With r²SCAN, we obtain for BiScCl6 [R-3] an elastic Debye temperature of 234.8 K.

With HSE06 + SOC, we obtain for holes in Ba2La(CO3)3F [P21/m] a Seebeck coefficient at 300 K (doping 1e+18 per cm³) of 606 μV/K, a Seebeck coefficient at 300 K (doping 1e+19 per cm³) of 408 μV/K, a Seebeck coefficient at 300 K (doping 1e+20 per cm³) of 210 μV/K and a Seebeck coefficient at 300 K (doping 1e+21 per cm³) of 42 μV/K.

Calculations on Cs2Co3S4 [P63/mmc] with r²SCAN yield an energy of formation of -0.83 eV per atom.

With HSEsol, we obtain for NiAs-type MnAs an energy of formation of -0.44 eV per atom. When MnAs (P63/mmc) is measured, the formation enthalpy is -56.91 kJ/mol (powder).

With r²SCAN, we obtain for LaNiSb [P-6m2] a reflectance (450 nm) of 34 %, a reflectance (550 nm) of 40 %, a reflectance (633 nm) of 39 % and a reflectance (650 nm) of 40 %.

With LDA, we obtain for BaSrLa2Cu2S6 [Amm2] (remark: doubtful: it includes the strain energy of another functional's geometry) an energy of mixing from BaLaCuS3 and SrLaCuS3 in the Cmcm structure of 4.237 meV/atom.

With r²SCAN, we obtain for InTa3N6 [C2/m] a calculated band gap of 0.64 eV.

With optB86b-vdW, we obtain for Na2MnGe2Se6 [I4/mcm] (remark: in its own antiferromagnetic order) a net moment of 0.00 μB per atom.

Calculations on the hexagonal NbN(10-10)/Ag2SiS3(001) interface with r2SCAN+rVV10 (remark: this method failed a lab check: work of separation) yield a work of separation of 0.505 J/m².

Calculations on Pd6AgAu3Sb2 [Cm] with GGA-PBEsol (remark: without LO-TO splitting) yield a top optical phonon of 187 cm⁻¹.

With r²SCAN, we obtain for Y2Mg [Cmcm] a resistivity times mean free path along worst axis of 25.5 ×10⁻¹⁶ Ω m².

With r2SCAN+rVV10, we obtain for CuI [P3m1] a volume of 26.2 Å³ per atom. In the lab, CuI (F-43m) shows a volume of 27.74 Å³/atom (diffraction).

Calculations on La8Zn2Al [C2/m] with r²SCAN yield an electrons per atom (filled shells, La 5d) of 2.4, a band centre from the Fermi level (filled shells, La 5d) of -1.16 eV, an electrons per atom (filled shells, La 4f) of 0.1, a band centre from the Fermi level (filled shells, La 4f) of -0.77 eV, an electrons per atom (filled shells, Zn 3d) of 9.9 and a band centre from the Fermi level (filled shells, Zn 3d) of -7.17 eV.

With r²SCAN, we obtain for Sc4OsHg3 [P4/mmm] an interband ε2 (3 eV) of 12 and an interband ε2 (5 eV) of 11.

With r2SCAN+U, we obtain for YFe2CmO6 [Pmc21] a hole mass (along a) of 3.1 m_e, a hole mass (along b) of 6.1 m_e and a hole mass (along c) of 13 m_e.

With HSE06, we obtain for nitrogen replacing oxygen (N_O) in amorphous O0.6667Hf0.1667Si0.1667 (mean across sites) (remark: this method failed its lab check; a learned potential made the glass) a transition level above valence band (+1/0) of 1.66 eV, a transition level below conduction band (+1/0) of 4.28 eV, a transition level above valence band (0/-1) of 2.28 eV, a transition level below conduction band (0/-1) of 3.66 eV, a transition level above valence band (+1/-1) of 1.97 eV and a transition level below conduction band (+1/-1) of 3.97 eV.